r2SCAN run on Ba₂GePt in P2₁/m finished: germanium electric field gradient (Vzz) = 2.56 ×10²¹ V/m², absolute value of the nuclear quadrupole coupling constant of germanium = 12.1 MHz, highest nuclear quadrupole resonance frequency of germanium = 2.02 MHz
DD-RSH-CAM run on YCuS2 in Pnma, Cr on Cu's site finished: charge-state transition level (0/1+) referenced to the VBM = 1.55 eV, charge-state transition level (0/1+) under the CBM = 1.55 eV
r²SCAN+rVV10 shifted to the HSE06 gap run on C₁₈H₁₈N₄NiO₆ in P1̄ finished: zero-frequency electronic refractive index = 1.77, ε∞ = 3.12, real refractive index (589 nm) = 1.81, Δn (long-wavelength limit) = 0.314, optical birefringence at 589 nm = 0.347, Abbe number = 23
r2SCAN run on Ba3Sc2TaO9 in P-3m1 finished: nearest-neighbour Ta–O distance = 1.99 angstrom, nearest-neighbour Sc–O distance = 2.08 angstrom, nearest-neighbour Ba–O distance = 2.91 angstrom
a search for hops corrected in HSE06 (with a learned potential, which alone relaxed some or all structures) run on Ca2ZnWO6 in P21/c, ion: Cu, by: interstitial, directions: 1 finished: lowest barrier to long-range interstitial Cu migration with the HSE06 hybrid functional = 0.734 eV
r²SCAN+rVV10 run on Ba₃Bi₃Ca₂ in P6₃/mcm finished: normalized volume derivative of the magnetic moment, (V/M)(dM/dV) = 0.00, bulk modulus B = 28.9 GPa
HSE06 run on CdMg₂O₃ in Immm finished: mean atomic volume = 10.7 Å3/atom
PBEsol run on wurtzite CdTe in P63mc, +4.5% shear strain between [11-20] and [1-100] finished: lowest ω_opt(Γ) (< 0 if imaginary) = 26.15 cm-1
r²SCAN+rVV10 run on La₃NRhTe in P2₁/m finished: nearest-neighbour La–N distance = 2.24 angstrom, nearest-neighbour La–Rh distance = 2.68 angstrom, nearest-neighbour La–Te distance = 3.36 angstrom
r²SCAN + spin-orbit coupling run on Fe₂NiPt₆ in Fmmm finished: κ (magnetic hardness) = 1.66, upper limit of the energy product = 161 kJ/m³, spin magnetisation = 0.90 T
SCAN run on B₂HfO₅ in P2₁/c finished: bulk modulus K = 251 GPa; vs lab value: bulk modulus = 223 GPa (single crystal, synchrotron single-crystal X-ray diffraction in a diamond anvil cell)
r2SCAN run on P₂S₇Zn₂ in C2 finished: average LO phonon energy = 34 meV
r2SCAN run on Ba2ThSnO6 in R-3 finished: mean atomic volume = 16.2 Å3/atom
vdW-DF-cx run on α-iron orthosilicate finished: local spin moment on Fe = 3.37 μ_B; vs lab value: ordered moment = 3.9 μB (olivine, for Fe, Fe II site, neutron diffraction)
r²SCAN+rVV10 run on Ni₄Pd (0001) surface in R3̄m finished: E_surf = 1.98 J/m²
r2SCAN run on AuBiSSe in R3m finished: NLO coefficient d_powder = 9.11 pm/V, max. d_SHG (all polarizations parallel) = 13.2 pm/V, Miller δ = 0.015 pm/V
r²SCAN+rVV10 run on Br₈Na₂OsTl in P2/m finished: sodium electric field gradient (Vzz) = 0.53 ×10²¹ V/m², electric field gradient asymmetry η at the sodium nucleus = 0.37, absolute value of the nuclear quadrupole coupling constant of sodium = 1.32 MHz, highest nuclear quadrupole resonance frequency of sodium = 0.677 MHz, thallium electric field gradient (Vzz) = 20.8 ×10²¹ V/m², electric field gradient asymmetry η at the thallium nucleus = 0.54
r2SCAN run on Cr₂Si₂Tm in I4/mmm finished: 5d-projected local density of states at the Fermi level per eV per thulium atom = 0.40, 3d-projected local density of states at the Fermi level per eV per chromium atom = 0.58, 3p-projected local density of states at the Fermi level per eV per silicon atom = 0.19
Boltzmann equation in r²SCAN run on GaO₃Si in P3̄1m finished: ratio of κL in the most conductive direction to that in the least conductive at 300 K (Boltzmann transport, r²SCAN) = 1.66, minimum over directions of the lattice thermal conductivity κl at 300 K from r2SCAN Boltzmann transport = 29.91 W m-1 K-1, r2SCAN average phonon linewidth-to-frequency ratio at 300 K = 0.7 %, mean κ_lat at T = 300 K obtained by solving the phonon Boltzmann equation with r2SCAN force constants = 43.07 W m-1 K-1
r2SCAN run on Zr₀.₂₅Th₀.₇₅Ge₂ in Cmcm, randomly substituted solid solution finished: ⟨dNN(Zr–Ge)⟩ = 3.02 angstrom, ⟨dNN(Th–Ge)⟩ = 3.14 angstrom
r2SCAN run on ScCo3Ge2 in P6/mmm finished: magnetization M = 0.00 μB/atom
r2SCAN run on C₃La₂Rh₅ in P4/mbm finished: reflectivity (450 nm) = 46 %, reflectivity (550 nm) = 48 %, reflectivity (633 nm) = 53 %, reflectivity (650 nm) = 54 %
rev-vdW-DF2 run on Au₅In₈Sb₂ in Cm, V(In)⁰ (site 3 of 8), 45-atom cell, from the pure elements (remark: doubtful: it includes the strain energy of another functional's geometry) finished: formation enthalpy = 0.40 eV
r2SCAN run on Sn₃Y in Amm2 finished: intraband plasma frequency = 4.46 eV, r.m.s. Fermi speed = 6.83 ×10⁵ m/s, λ × ρ0 = 18.1 ×10⁻¹⁶ Ω m², minimum unscreened plasma frequency = 3.23 eV, largest intraband plasma frequency = 5.06 eV, electrical resistivity times electron mean free path (ρ·λ) for transport along the best axis = 14.2 ×10⁻¹⁶ Ω m²
r²SCAN+U+rVV10 run on CoCu₂O₅Sb in Cm finished: density ρ = 6.26 g/cc, signed distance to the hull of all other phases (positive above) = 85 meV per atom, N(EF) = 0.15 per eV per atom
r2SCAN run on Cu/GaAs(110) Schottky contact finished: specific interfacial energy = 1.10 J/m²
r2SCAN run on BaMgO₆SrTe in F4̄3m finished: formation energy from the elements = -2.52 eV per atom
r²SCAN+rVV10 run on Cu₂Se₃Ti in P2₁/m finished: calculated direct band gap = 0.30 eV
r²SCAN+rVV10 run on BrIMoO₂ in Cc finished: nearest-neighbour Mo–O distance = 1.71 angstrom, nearest-neighbour Mo–Br distance = 2.48 angstrom, nearest-neighbour Mo–I distance = 2.70 angstrom
r²SCAN + spin-orbit coupling run on β-tellurium monoiodide (remark: The undoped crystal's own electrons and holes change the coefficient by 10 μV/K or more up to 10¹⁸ per cm³ at 600 K and up to 10¹⁹ at 900 K, and the second set's often at heavier doping and lower temperature too. Those values, of which some even have their sign reversed, hang on the gap, and on giving electrons and holes the same relaxation time. r2SCAN usually makes a gap too narrow) finished: S_undoped(600 K) with DOS scattering = -623 uV/K, S_undoped(900 K) with DOS scattering = -441 uV/K
HSE06 run on wurtzite aluminum nitride in P6₃mc, C(N)–S(N) center finished: binding energy Eb for (C(N)-S(N))²⁺ formed from C(N)¹⁺ + S(N)¹⁺ (positive if bound) = -0.06 eV, binding energy Eb for (C(N)-S(N))¹⁺ formed from C(N)⁰ + S(N)¹⁺ (positive if bound) = 0.25 eV, binding energy Eb for (C(N)-S(N))⁰ formed from C(N)¹⁻ + S(N)¹⁺ (positive if bound) = 0.58 eV
r²SCAN+U run on SrLaCuRuO6 in Pc finished: TCW = -85 K